First-principles data

formula  symmetry  method  result  measured
tetragonal Co<sub>9</sub>WTa<sub>2</sub>  P4/mmm  r²SCAN + spin-orbit coupling  magnetic polarization J (spin only) 0.38 T  -
tetragonal IrMo  P4/mmm  MACE-MPA-0 (machine-learned potential)  average volume per atom 15.0 Å³/atom  IrMo (Pmma): volume = 14.64 Å³/atom (diffraction)